Laboratory data

Q: What unit cell volume has been measured for BaCo2As2O8 (R-3, hexagonal axes, Z = 3, 293 K, diffraction)?
A: 510 Å³, or 13.08 Å³ per atom.

Task: give the experimental result for Sc3Rh5B2 (P4/mbm, 20 atoms per cell).
Answer: unit cell volume 273.7 Å³, or 13.68 Å³ per atom

Task: give the experimental result for YCo2B2 (I4/mmm, Z = 2, diffraction).
Answer: unit cell volume 118.4 Å³, or 11.84 Å³ per atom

Q: What unit cell volume has been measured for Fe (bcc, Im-3m, 2 atoms per cell, 291 K, time-of-flight neutron powder diffraction)?
A: 23.47 Å³, or 11.74 Å³ per atom.